Simulation summary

| Formula | Space group | System | Method | Result | observed |
|---|---|---|---|---|---|
| β-germanium(IV) sulfide | #14 | - | r²SCAN-L | formation enthalpy -0.38 eV atom⁻¹ | formation enthalpy = -125 kJ/mol (at 298 K, by fluorine bomb calorimetry) |
| PbNiNa₂O₄ | #10 | - | HISS | largest on-site spin moment 1.772 Bohr magnetons | - |
| ZnCo₂Fe | #225 | - | vdW-DF2 | density of states within about 0.2 eV of the Fermi energy 0.744 states/eV per atom; ⟨v_F⟩ 2.652 10⁵ m/s; electron spin polarization in an energy window around E_F -50.96 %; largest on-site spin moment 2.658 Bohr magnetons | - |
| Ni₆TaHf | #187 | Pt_Ni center (site 1 of 2), site fraction 1/18 | optB86b-vdW | density of states within about 0.4 eV of the Fermi energy 0.467 states/eV per atom | - |